Computed values

Calculations on Cs2NaBiCl6 (Fm-3m) with r²SCAN yield a volume per atom of 32.2 A^3/atom. When it is measured, the volume is 31.87 Å³/atom (298 K, diffraction).

With r2SCAN+rVV10, we obtain for Sb2O2IBr (Cm, no. 8) a volume per atom of 23.8 A^3/atom.

With rigid-ion Morse (force field), we obtain for rutile GeO2 (P4_2/mnm, no. 136) (pressure: 6 GPa) a volume per atom of 9.2 A^3/atom. Experiment gives GeO2 (P42/mnm) at ambient pressure a volume of 9.23 Å³/atom (diffraction).

With r2SCAN+rVV10, we obtain for CsTlTeS2 (Cc, no. 9) a volume per atom of 31.9 A^3/atom.

With GGA-PBEsol, we obtain for CaMg4Pd (Cmcm, no. 63) a volume per atom of 22.4 A^3/atom.

Calculations on half-Heusler TiPdGe with r2SCAN+rVV10 yield a volume per atom of 17.1 A^3/atom. When TiPdGe (P-62m) is measured, the volume is 15.52 Å³/atom (293 K, diffraction).

With GGA-PBE, we obtain for YCdSn2 (P4/mmm, no. 123) a volume per atom of 25.2 A^3/atom.

Calculations on RbW2I2Br5 (Fdd2, no. 43) with r2SCAN+U yield a volume per atom of 34.7 A^3/atom.

Calculations on Li5CdO3 (P2_1/m, no. 11) with HSE yield a volume per atom of 9.7 A^3/atom.

With r²SCAN, we obtain for marcasite-type NiSb2 a volume per atom of 21.1 A^3/atom. Measurements on NiSb2 (Pnnm) find a volume of 20.95 Å³/atom (diffraction).

With PET-OMAD-S (machine-learned potential), we obtain for Cu3Bi2 (P-3m1, no. 164) a volume per atom of 19.8 A^3/atom.

Calculations on ZrNbZn4 (F-43m, no. 216) with GGA-PBEsol yield a volume per atom of 15.2 A^3/atom.

With GGA-PBEsol, we obtain for ScTaO4 (Cmmm, no. 65) a volume per atom of 11.8 A^3/atom.

Calculations on Rb2TlSn4 (I4mm, no. 107) with GGA-PBE yield a volume per atom of 44.8 A^3/atom.

With GGA-PBEsol, we obtain for ordered Sc0.5Al0.5N (R-3m, no. 166) a volume per atom of 9.7 A^3/atom.

With r2SCAN+rVV10, we obtain for LuSbO4 (P2/c, no. 13) a volume per atom of 12.2 A^3/atom.